crystal & symmetry & case & theory & remark & result & experiment \\
\hline
BeGeN2 & I-42d & Be on Ge's site & r2SCAN with HSE06 band edges & - & luminescence band width at 300 K for capture of an electron by the defect with charge -1 0.67 eV & - \\
KVI3 & P6_3/mmc & - & r2SCAN & not the ground state & magnetization M 0.60 μB per atom & - \\
CdZnGeO4 & P2/m & - & MACE-MPA-0 (machine-learned potential) & - & average volume per atom 11.2 A^3/atom & - \\
CoAuSe4 & P2/m & - & r2SCAN & - & N_3d(EF) of Co in states/(eV·Co atom) 0.12; N_5d(EF) of Au in states/(eV·Au atom) 0.037; N_4p(EF) of Se in states/(eV·Se atom) 0.046 & - \\
Cd2HgZn3Se6 & P3m1 & H_i× defect, 36 atoms per supercell & HSE06 & - & calculated max. energy gap near EF 0.682 eV; calculated energy gap between occupied and unoccupied states 0.000 eV & - \\
ZrZnAl2 & P4/mmm & - & PBEsol & doubtful & average Fermi velocity 8.027 10⁵ m/s & - \\
Hf7N & P6_3/mmc & (11-20) slab & r2SCAN & - & specific surface energy 2.08 J/m^2 & - \\
Ag2AsPSe4 & P1 & - & r2SCAN with spin–orbit coupling & - & Seebeck coefficient α at 900 K without doping -217 uV/K & - \\
palladium silicide (Pd2Si) & P4/nmm & Pd_Si× defect, 24 atoms per supercell & r2SCAN & - & density of states within about 0.4 eV of the Fermi energy 0.379 states/eV per atom & - \\
BaSc2Si3O10 & P2_1/m & 600 K & r2SCAN & - & median phonon mean free path for heat conduction 15 nm; κ-weighted median phonon speed 2.9 km s⁻¹; median relaxation time τ of the heat carriers 4.7 ps & - \\
Ca4PdAu3 & I4/mmm & - & r2SCAN & - & Vzz(Ca) -0.31 ×10²¹ V/m²; η of the EFG at Ca 0.96; Ca quadrupolar coupling magnitude 0.307 MHz; highest-frequency Ca NQR line 0.059 MHz; Vzz(Pd) -1.12 ×10²¹ V/m²; η of the EFG at Pd 0.00 & - \\
CdCr4Se8 & F-43m & - & r2SCAN & - & modulus of rigidity (G) 20 GPa; Young's modulus 53 GPa & - \\
tin(100) deposited on palladium diarsenide (111), lattice match 2 & - & - & r2SCAN+rVV10 & - & work of separation (WoS) 1.63 J/m^2; minimum interfacial distance 2.62 angstrom; work function of Sn minus that of PdAs2 -0.433 eV & - \\
MgCo3MnO8 & C2 & - & r2SCAN+U & - & calculated smallest valence-to-conduction band separation at the same k-point 1.36 eV & - \\
Ba3Pd2Zn4 & C2/m & - & r2SCAN & - & optical dielectric constant (real part, 633 nm) -8.8; ε″(633 nm) 12 & - \\
C16H12N2O8PtS4 & P-1 & - & HSE06+D3(BJ) & doubtful: the cell isn't fully relaxed & CBM effective mass 1.45 mₑ & - \\
Sc9In3N2 & P-3m1 & - & r2SCAN & - & rms atomic displacement of scandium per Cartesian direction at 298 K 0.081 angstrom; rms atomic displacement of indium per Cartesian direction at 298 K 0.079 angstrom; rms atomic displacement of nitrogen per Cartesian direction at 298 K 0.075 angstrom & - \\
MnNi & P4/mmm & at the lattice parameters of MnPd & LDA & - & magnetization M 0.00 μB per atom & - \\
KNbV2O8 & Pnma & - & r2SCAN shifted to the HSE06 gap & - & refractive index along the a axis at 589 nm 2.14; b-axis refractive index at 589 nm 2.12; c-axis refractive index at 589 nm 2.15 & - \\
MgNi2SbO6 & R3 & - & r2SCAN+U & - & K0 176 GPa & - \\
Sr2InSbO6 & P2_1/c & - & r2SCAN & - & rms displacement of Sr along the a axis at 298 K 0.082 angstrom; u_rms(Sr) along b at 298 K 0.086 angstrom; Sr c-axis RMS displacement at 298 K 0.082 angstrom; rms displacement of In along the a axis at 298 K 0.059 angstrom; u_rms(In) along b at 298 K 0.059 angstrom; In c-axis RMS displacement at 298 K 0.060 angstrom & - \\
TiCu2Al & P4/mmm & - & MACE-MPA-0 (machine-learned potential) & - & average volume per atom 13.7 A^3/atom & TiCu2Al (Fm-3m): volume 13.66 Å³/atom (diffraction) \\
stannite copper cadmium tin selenide & - & Mg_Cu defect & HSE06 & further charges may be stable & (+1/0) level relative to the valence band maximum 0.61 eV; (+1/0) level's depth below the conduction band minimum 0.00 eV & - \\
Co8NiPd & Pmmn & superlattice, 2/2 stacking & EAM (force field) & - & arithmetic mean of the Voigt and Reuss shear moduli 59.44 GPa; aggregate Young's modulus Y (VRH) 160.2 GPa; isotropic Poisson ratio (VRH) 0.348; longitudinal sound velocity vl (polycrystalline) 5.281 km s⁻¹; transverse sound velocity vt of the polycrystalline aggregate 2.553 km s⁻¹; Debye temperature (elastic) 377.5 K & - \\